Calculated properties

[r2SCAN+rVV10] C5H6NO7V3 (P21, monoclinic): 46 component of the elastic stiffness tensor in Voigt notation = -0.1 GPa
[r²SCAN] SrNiSn3 (I4mm): volume = 24.5 Å³/atom [lab value: volume 24.44 Å³/atom (diffraction)]
[r2SCAN + spin-orbit coupling] KSrNb2O6F (Immm), holes: maximum power factor divided by relaxation time at room temperature = 9.0 ×10¹⁰ W/(m K² s), maximum power factor divided by relaxation time at 600 K = 21 ×10¹⁰ W/(m K² s), maximum power factor divided by relaxation time at 900 K = 32 ×10¹⁰ W/(m K² s)
[r²SCAN] LiCeGe2 (Pnma, orthorhombic): ħω_p = 1.73 eV, square root of the mean-square Fermi velocity = 3.03 ×10⁵ m/s, electrical resistivity times electron MFP = 53.3 ×10⁻¹⁶ Ω m², lowest free-carrier plasma energy = 1.33 eV, largest principal value of ωp = 2.30 eV, resistivity × MFP along the best axis = 32.4 ×10⁻¹⁶ Ω m²
[r²SCAN] CoNi3Pd4 (C2/m, monoclinic): Co 3d electron count per atom (filled states) = 7.6, centre of gravity of the occupied Co 3d states with respect to the Fermi energy = -2.82 eV, Ni 3d electron count per atom (filled states) = 8.7, centre of gravity of the occupied Ni 3d states with respect to the Fermi energy = -1.98 eV, Pd 4d electron count per atom (filled states) = 9.3, centre of gravity of the occupied Pd 4d states with respect to the Fermi energy = -3.31 eV
[r²SCAN] PdAgZn5 (Imma, orthorhombic): maximum ρλ over the transport axes = 16.6 ×10⁻¹⁶ Ω m²
[optB88-vdW] Sr2PdPtSn6 (Amm2, orthorhombic) (remark: doubtful: it includes the strain energy of another functional's geometry): formation energy per atom = -0.49 eV per atom
[r2SCAN+U] Sr2La2MgMnO8 (Pmm2, orthorhombic): formation energy per atom = -3.17 eV per atom